r²SCAN+U gives NiCrF6 in R-3 a formation energy from the elements of -2.53 eV per atom.
PBEsol predicts that Ag2Sb2SeS5 in Cm (at 1.5 GPa) has a DOS near EF (about ±0.2 eV) of 0.481 states/eV per atom.
r²SCAN+U predicts that Mn1 O4 Pd1 in Fdd2 has a volume per atom of 9.8 A^3/atom.
r2SCAN predicts that KPdBrF2 in Cmcm has a solar absorptance of an opaque sample of 48 %, a spectral width of the hyperbolic regime of 2.38 eV and a mean ε2 over 800–2500 nm (interband only, no Drude term) of 6.0.
r²SCAN with HSE06 band edges predicts that the point defect S_Zn in P2 S6 Zn1 in C2/c (remark: further charges may be stable) has a (0/+) level relative to the valence band maximum of 0.10 eV, a (0/+) level's depth below the conduction band minimum of 2.95 eV, a (−/0) level relative to the valence band maximum of 1.84 eV, a (−/0) level's depth below the conduction band minimum of 1.20 eV, a (2−/−) level relative to the valence band maximum of 2.17 eV and a (2−/−) level's depth below the conduction band minimum of 0.87 eV.
r2SCAN predicts that In6 Pt1 Sr1 in P4/mmm has a DOS at EF with SOC of 0.31 per eV per atom.
r2SCAN predicts that recoil-free γ-ray resonance absorption by tin-119 in La2 Pd4 Sb3 Sn1 in P-4m2 has a Sn isomer shift relative to CaSnO3 or SnO2 of 2.03 mm/s, a ΔEQ(Sn) of 1.47 mm/s, an electric field gradient (EFG) Vzz at tin nuclei of -17.7 ×10²¹ V/m² and an asymmetry parameter of the electric field gradient at Sn of 0.00.
r2SCAN predicts that L12 ScAl3 (remark: without LO-TO splitting) has a highest phonon wavenumber at q = 0 (without LO–TO splitting) of 346 cm^-1.
r2SCAN predicts that Ge6 Ho2 Ni1 in Amm2 has an intensity reflection coefficient at 450 nm of 56 %, an intensity reflection coefficient at 550 nm of 58 %, an intensity reflection coefficient at 633 nm of 59 % and an intensity reflection coefficient at 650 nm of 59 %.
r2SCAN predicts that LaP2 in Cc (remark: signs depend on the cell's orientation) has an electro-optic tensor element r11 of 2.55 pm/V, an electro-optic tensor element r33 of -1.74 pm/V, an electro-optic tensor element r42 of 1.20 pm/V, an electro-optic tensor element r62 of 1.00 pm/V, an electro-optic tensor element r23 of 0.97 pm/V and an electro-optic tensor element r21 of 0.79 pm/V.
MACE-MPA-0 (machine-learned potential) gives Co2 Cu1 Ti1 in P4/mmm a bulk modulus B0 of 191 GPa.
r²SCAN+U predicts that brownmillerite (Ca2FeAlO5) has a B/G of 1.92, a compressional wave velocity of 8.02 km/s, a transverse speed of sound of 4.45 km/s, a Debye-averaged speed of sound of 4.95 km/s, a Debye temp. of 644 K and a κL,min of 1.8 W/(m·K).
LDA predicts that F1 Ru1 S1 in P3m1 has a volume per atom of 14.3 A^3/atom.
r²SCAN+U shifted to the HSE06 gap predicts that Br6 K2 Na1 U1 in P21/c has a zero-frequency electronic refractive index of 1.75, a high-frequency dielectric constant of 3.06, an index of refraction at 589 nm of 1.80, a birefringence in the long-wavelength limit of 0.005, a 589 nm birefringence of 0.005 and an Abbe number of 19.
r²SCAN+rVV10 predicts that Se2 Te1 Zn3 in Cc has a vibrational free energy F_vib at T = 50 K of 26 meV per atom, a vibrational free energy F_vib at T = 100 K of 21 meV per atom, a vibrational free energy F_vib at T = 200 K of -1 meV per atom, a vibrational free energy F_vib at T = 298 K of -35 meV per atom, a vibrational free energy F_vib at T = 600 K of -182 meV per atom and a vibrational free energy F_vib at T = 1000 K of -436 meV per atom.
HSE06 predicts that CaV2O4 in P21/m has a max. abs. magnetic moment per V atom (within atomic spheres) of 1.49 μB. When CaV2O4 (monoclinic distorted CaFe2O4-type, P21/c) is measured, the ordered moment is 1.01 μB (single crystal, for V, 6 K, single-crystal neutron diffraction).